{"compound": "zinc-blende CdS", "space_group": "#216", "method": "GGA-PBEsol", "hole conductivity effective mass (directional harmonic mean) [m₀]": 0.270, "isotropic shear modulus μ (Hill approximation) [GPa]": 17.67, "Hill-averaged Young's modulus [GPa]": 48.41, "elastic stiffness constant C11 [GPa]": 74.77, "elastic stiffness constant C12 [GPa]": 55.57, "measured": "CdS (hexagonal, P63mc): shear modulus 15 GPa (polycrystal, 293 K), Young's modulus 42 GPa (293 K, polycrystal average from single-crystal data); CdS (wurtzite, P63mc): hole mass 0.8 m_e"}
{"compound": "columbite-type SnO2", "method": "r2SCAN+rVV10", "formation energy from the elements [eV atom⁻¹]": -1.94, "measured": "SnO2 (rutile, P42/mnm): formation enthalpy -138.8 kcal/mol"}
{"compound": "CoOsSb4", "space_group": "#12", "method": "r²SCAN", "DOS(E_F)/(mean DOS on the emptier side)": 0.20, "mean DOS on the emptier side of the Fermi level [per eV per atom]": 0.38}
{"compound": "LiPdZn2", "space_group": "#225", "method": "r²SCAN", "formation energy from the elements [eV atom⁻¹]": -0.46}
{"compound": "CuAlSeS", "space_group": "Pmm2", "system": "temperature: 300, carriers: holes, doping: 19", "method": "r²SCAN", "second-best-axis μ_p at room temperature computed with AMSET [cm²/Vs]": 33, "polar optical phonon (POP) fraction of intrinsic hole scattering at room temperature [%]": 95, "μ_h (p = 10¹⁹ cm⁻³, 300 K, AMSET) [cm²/Vs]": 29, "p-type conductivity at p = 10¹⁹ cm⁻³ and 300 K (AMSET) [S/cm]": 46, "figure of merit zT at room temperature and optimal hole doping, using an assumed value of κ_l": 0.28, "deformation potential constant for holes [eV]": 1.3}
{"compound": "NaBO2", "space_group": "P21/c", "method": "r2SCAN+rVV10", "magnetic moment per atom [μ_B/atom]": 0.00}
{"compound": "Al2PBr", "system": "nanosheet", "method": "GGA-PBEsol", "formation energy from the elements [eV atom⁻¹]": -0.49}
{"compound": "CaMnO3", "space_group": "#70", "method": "r2SCAN+U", "magnetic moment per atom [μ_B/atom]": 0.00}
{"compound": "Ge2As2Te5", "space_group": "#164", "method": "GW (G0W0 from PBEsol)", "theoretical min. direct gap [eV]": 0.433}
{"compound": "1T-IrTe2", "method": "linear response in r2SCAN", "EPC constant λ": 0.92}
{"compound": "Mo4Re", "space_group": "#12", "method": "GGA-PBEsol", "density of electronic states g(E) within roughly 0.2 eV on either side of the Fermi level [states/eV per atom]": 0.823}
{"compound": "CsIn2C4", "space_group": "#51", "method": "r2SCAN+rVV10", "average volume per atom [Å³/atom]": 22.4}
{"compound": "CsCu2InTe3", "space_group": "#40", "method": "r2SCAN+rVV10", "formation energy from the elements [eV atom⁻¹]": -0.46}
{"compound": "Nb6SnBi", "space_group": "#200", "method": "GGA-PBEsol", "magnetic moment per atom [μ_B/atom]": 0.00}
{"compound": "perovskite KVF3", "space_group": "#221", "method": "r2SCAN+U+rVV10", "magnetic moment per atom [μ_B/atom]": 0.00}
{"compound": "Sr2PdTiO6", "space_group": "#148", "method": "r²SCAN", "magnetic moment per atom [μ_B/atom]": 0.00}
{"compound": "ilmenite-type MgGeO3", "space_group": "#148", "method": "r²SCAN", "average volume per atom [Å³/atom]": 9.7, "measured": "volume 9.67 Å³/atom (diffraction)"}
{"compound": "CrB2", "space_group": "P63/mmc", "method": "r²SCAN", "density ρ [g cm⁻³]": 5.06, "energy relative to competing phases [meV per atom]": 173, "cohesive energy [eV atom⁻¹]": 5.47, "D(E_F) [per eV per atom]": 0.16, "measured": "CrB2 (P6/mmm): density 5.22 g/cm³ (pycnometry)"}
{"compound": "CaYOs4", "space_group": "#216", "method": "r²SCAN", "density ρ [g cm⁻³]": 13.76, "energy relative to competing phases [meV per atom]": 86, "cohesive energy [eV atom⁻¹]": 6.52, "D(E_F) [per eV per atom]": 0.96}
{"compound": "K2CdI2F2", "space_group": "#139", "method": "vdW-DF-cx", "formation energy from the elements [eV atom⁻¹]": -1.85}
{"compound": "berndtite (SnS2)", "space_group": "#164", "system": "biaxial ε_∥ = +0.5%, (0001) plane", "method": "PBE+D3(BJ)", "K_0 [GPa]": 36, "measured": "SnS2 (berndtite, P-3m1): bulk modulus 29 GPa (single crystal, linear P-V fit to 5 GPa, static compression)"}
{"compound": "LuFeNi2B2", "space_group": "#65", "method": "r²SCAN", "shear modulus [GPa]": 134.1, "modulus of elasticity [GPa]": 331}
{"compound": "alpha-Ti", "system": "biaxial ε_∥ = -0.8%, (0001) plane", "method": "GFN1-xTB (tight binding)", "lowest optical-branch frequency at the BZ center (negative for an imaginary mode) [cm⁻¹]": 150.6}
{"compound": "CaMgMo2O8", "space_group": "#164", "method": "r²SCAN", "ε_elec from r2SCAN": 3.07}